Formula, Space group, System, Functional, Remark, Result, experiment
trigonal S (sulfur), "P3221, trigonal", -, optB86b-vdW, -, mean atomic volume 24 Å^3/atom, "S (Fddd): volume = 25.76 Å³/atom (298 K, diffraction)"
tetragonal Mn3O2F4, "P42/mnm, tetragonal", -, DFT (r2SCAN), -, formation energy -2.6 eV/atom, -
monoclinic Bi(HSeO3)(SeO3), "Cc, monoclinic", free holes, HSE06 + spin-orbit coupling, -, "S (900 K, doping 1e+18 cm⁻³) 814 uV/K; S (900 K, doping 1e+19 cm⁻³) 616 uV/K; S (900 K, doping 1e+20 cm⁻³) 417 uV/K; S (900 K, doping 1e+21 cm⁻³) 220 uV/K", -
triclinic C11H19Cl2NO3RuS2, "P-1, triclinic", -, r2SCAN+rVV10, -, n(Cl 3p) per atom summed over filled states 5.6; VBM-referenced center of mass of the occupied Cl 3p partial DOS -2.38 eV, -
Au (100) (Fm-3m)/Lu2Si2O7 (110) (C2/m), -, -, r2SCAN+rVV10, -, d_min (film–substrate) 2.37 Å; interface dipole 0.421 eV, -
Ca5Ag2Bi5, C2/m, -, r2SCAN+rVV10, -, "unscreened Drude plasma energy 2.30 eV; minimum principal-axis bare plasma energy ħω_p,min 1.74 eV; lowest plasmon frequency 11.89 eV; percentage of solar radiation absorbed by an opaque slab 53 %; daylight transmission at 10 nm thickness 25 %; width of the hyperbolic region 0.06 eV", -
hexagonal Mo2RuAl3, "P63/mmc, hexagonal", -, DFT (PBEsol), -, density of states N(E) averaged over approximately E_F ± 0.4 eV 0.545 states/eV per atom; shear modulus (VRH average) 108.6 GPa; aggregate Young's modulus Y (VRH) 274.5 GPa; C11 330.7 GPa; C12 95.04 GPa; C13 135.5 GPa, -
hexagonal La4NS3Cl3, "P63mc, hexagonal", -, DFT (r2SCAN), -, electron effective mass m_n* (density of states) 7.6 m₀; N_C (300 K) 5.3e+20 cm^-3; spacing of the two lowest CBs 0.00 eV; hole effective mass m_h* 1.2 m₀; m_dh* 2.4 m₀; effective DOS N_v (T = 300 K) 9.5e+19 cm^-3, -
rhombohedral MgNiTi(PO4)3, "R3c, rhombohedral", -, r2SCAN+U, -, formation energy -2.5 eV/atom, -
tetragonal HfZrTi2N4, "P4mm, tetragonal", -, DFT (r2SCAN), -, density of states N(E) averaged over approximately E_F ± 0.2 eV 0.388 states/eV per atom, -
amorphous Ta2O5, -, "N on O's site, mean over sites", hybrid DFT (HSE06), this method failed its lab check; a learned potential made the glass, (+/0) thermodynamic transition level above the valence band edge 2.44 eV; donor ionization energy (+/0) 2.45 eV; acceptor ionization energy (0/-) 1.95 eV; (0/-) thermodynamic transition level below the conduction band edge 2.93 eV; (+/-) thermodynamic transition level above the valence band edge 2.20 eV; (+/-) thermodynamic transition level below the conduction band edge 2.69 eV, -
Sc2InAlN4, Pm, -2% uniaxial strain along [010], DFT (PBEsol), -, ε(0) 13, -
monoclinic Ba(VO)2(HSeO3)2(SeO3)2, "P21/c, monoclinic", -, r2SCAN+U, -, n(Ba 5p) per atom summed over filled states 5.9; VBM-referenced center of mass of the occupied Ba 5p partial DOS -11.54 eV; n(V 3d) per atom summed over filled states 3.0; VBM-referenced center of mass of the occupied V 3d partial DOS -3.18 eV; n(H 1s) per atom summed over filled states 0.3; VBM-referenced center of mass of the occupied H 1s partial DOS -7.70 eV, -
orthorhombic Sc2AuSi3, "Fmmm, orthorhombic", -, DFT (r2SCAN), -, DOS(E_F) 0.33 per eV per atom, -
rhombohedral GaBiSe, "R-3m, rhombohedral", -, DFT-LDA, -, calculated energy gap 0.0 eV, -
orthorhombic Pd5Pt6Ag, "Immm, orthorhombic", -, DFT (r2SCAN), -, elastic shear modulus 56.3 GPa; elastic modulus (E) 155 GPa; negative ratio of transverse to axial strain 0.38; mass density 16.4 g cm⁻³; bulk modulus under hydrostatic loading 213 GPa; universal anisotropy index A^U 1.2, -